Measured properties

Q: What volume of the conventional unit cell has been measured for Mn2O3 (Ia-3, Z = 16, diffraction)?
A: 838.6 Å³, or 10.48 Å³ per atom.

Task: give the experimental result for SmCoAsF (P4/nmm, 8 atoms per cell, 293 K, diffraction).
Answer: volume of the conventional unit cell 129 Å³, or 16.13 Å³ per atom

Task: give the experimental result for Co3BO5 (Pbam, 36 atoms per cell, diffraction).
Answer: volume of the conventional unit cell 330.3 Å³, or 9.17 Å³ per atom

Q: What volume of the conventional unit cell has been measured for V2O3 (R-3c, hexagonal axes, 30 atoms per cell, diffraction at ambient pressure)?
A: 297.4 Å³, or 9.91 Å³ per atom.

Q: What volume of the conventional unit cell has been measured for NdSb (NaCl type (B1), Fm-3m, 8 atoms per cell)?
A: 251.2 Å³, or 31.40 Å³ per atom.

Task: give the experimental result for Ca9CrP7O28 (R3c, hexagonal axes, Z = 6, 293 K, diffraction).
Answer: volume of the conventional unit cell 3430 Å³, or 12.70 Å³ per atom

Q: What volume of the conventional unit cell has been measured for NbO2 (rutile, P42/mnm, Z = 2, high-temperature form)?
A: 71.2 Å³, or 11.87 Å³ per atom.

Q: What volume of the conventional unit cell has been measured for NaTc12Br25 (P-1, Z = 1, 100 K, diffraction)?
A: 1065 Å³, or 28.01 Å³ per atom.

Q: What volume of the conventional unit cell has been measured for Ni2Al3 (Ni2Al3 type, P-3m1, Z = 1)?
A: 69.12 Å³, or 13.82 Å³ per atom.

Q: What volume of the conventional unit cell has been measured for NbTe4 (P4/mcc, 10 atoms per cell, diffraction)?
A: 276.7 Å³, or 27.67 Å³ per atom.

Q: What volume of the conventional unit cell has been measured for Pb (fcc, Fm-3m, 4 atoms per cell, probably low temperature)?
A: 117.6 Å³, or 29.41 Å³ per atom.

Q: What volume of the conventional unit cell has been measured for Gd4Si2O7Se3 (tetragonal, I41/amd, 128 atoms per cell)?
A: 2011 Å³, or 15.71 Å³ per atom.

Q: What volume of the conventional unit cell has been measured for C7H5BrO3 (P-1, Z = 2, 120 K, diffraction)?
A: 363.6 Å³, or 11.36 Å³ per atom.

Task: give the experimental result for KSbSe2 (P-1, 16 atoms per cell, diffraction).
Answer: volume of the conventional unit cell 487.7 Å³, or 30.48 Å³ per atom

Task: give the experimental result for ZnTe (zincblende, F-43m, Z = 4, 300 K).
Answer: volume of the conventional unit cell 230.3 Å³, or 28.79 Å³ per atom

Task: give the experimental result for SnF2 (C2/c, 48 atoms per cell, diffraction).
Answer: volume of the conventional unit cell 852.7 Å³, or 17.76 Å³ per atom